DFT results

compound; space group; case; functional; remark; result; experiment
Rb₂Rh₄P₃; No. 139; -; r²SCAN; -; atomic volume 24 A^3/atom; -
SnCN2H5Br3; Amm2; -; PET-MAD-S 1.6 (machine-learned potential); doubtful: it relaxed to a cell whose proportions differ from the given one's by over 8%; formation energy -0.5 eV atom⁻¹; -
Tl₂MgSiSe₄; No. 15; -; r2SCAN+rVV10; -; formation energy -0.7 eV atom⁻¹; -
Li₂CaTiO₄; No. 31; -; r2SCAN, static, by perturbation theory; -; "static powder d_eff 2.39 pm/V; maximum co-polarised NLO coefficient d in the static limit 3.38 pm/V"; -
ordered W₀.₅Mo₀.₅S₂; No. 187; neutral Mo vacancy, 24 atoms/cell; PBE+D3(BJ); -; "average outward relaxation of the first-neighbor shell around the defect -0.016 Å; maximum atomic displacement in the host lattice 0.028 Å"; -
beta-TaNO; P21/c; -; GGA-PBE; -; formation energy -2.1 eV atom⁻¹; -
Ti₃Co₃Ge₂Si; No. 189; (0001) in-plane biaxial strain of -1%; GGA-PBE; -; atomic volume 13 A^3/atom; -
ordered Sn₀.₂₅Ge₀.₇₅; No. 164; -; r²SCAN; -; atomic volume 26 A^3/atom; -
Sr2ZnN2; I4/mmm; -; r²SCAN; -; formation energy -0.7 eV atom⁻¹; -
NbOCl₃·H₂O; No. 1; -; HSE06; -; calculated smallest direct band-gap energy Eg,dir 4.20 eV; -
ordered Sn₀.₅Ge₀.₅N; No. 166; -; PET-OMat-S (machine-learned potential); -; formation energy 0.5 eV atom⁻¹; -
RbSr₃AsSe₂; No. 123; -; GGA-PBEsol; -; DOS near EF (about ±0.4 eV) 0.284 states/eV per atom; -
SbAs₇; No. 1; -; r²SCAN; -; calculated VBM–CBM gap 0.9 eV; -
CrP₃; No. 62; -; r²SCAN; -; "D_calc 3.60 g/cc; E_hull (compound itself excluded from the hull) 16 meV/atom; energy of cohesion 3.75 eV atom⁻¹; DOS at EF 0.21 per eV per atom"; -
LiNiAl₂; No. 225; -; r²SCAN; -; "D_calc 4.00 g/cc; E_hull (compound itself excluded from the hull) -17 meV/atom; energy of cohesion 3.83 eV atom⁻¹; DOS at EF 0.24 per eV per atom"; -
TiTa₄MoSn₂; No. 115; -; r2SCAN+rVV10; -; "D_calc 12.83 g/cc; energy of cohesion 6.55 eV atom⁻¹; DOS at EF 1.08 per eV per atom"; -
MgBeF₄; No. 31; -; GGA-PBE; -; calculated smallest direct band-gap energy Eg,dir 7.37 eV; -
EuBi₂O₄; No. 166; -; r2SCAN+rVV10; -; formation energy -1.9 eV atom⁻¹; -
Hf₂VN₃; No. 164; -; GGA-PBEsol; doubtful; "D_calc 11.96 g/cc; mean distance to the closest neighbouring atom 2.166 Å; unit-cell edge length a 3.117 Å; c-axis lattice parameter 7.425 Å; average nearest-neighbor distance at the 6-coordinate V site 2.128 Å"; -
magnesium metastannate; No. 155; -; r2SCANh; -; formation energy -2.3 eV atom⁻¹; -
zinc-blende Si₀.₅Ge₀.₅; -; -; PBE0; -; calculated Eg^dir 3.422 eV; -
In₂ZrBr₆; No. 87; -; r2SCAN+rVV10; -; formation energy -1.2 eV atom⁻¹; -
indium monosulfide; -; 2D sheet, bilayer, 180° twist, S on top of S; HSE06@PBE; -; calculated Eg^dir 2.330 eV; -
cadmium telluride; -; -; PET-OMat-S (machine-learned potential); -; atomic volume 36 A^3/atom; volume 34.01 Å³/atom (diffraction)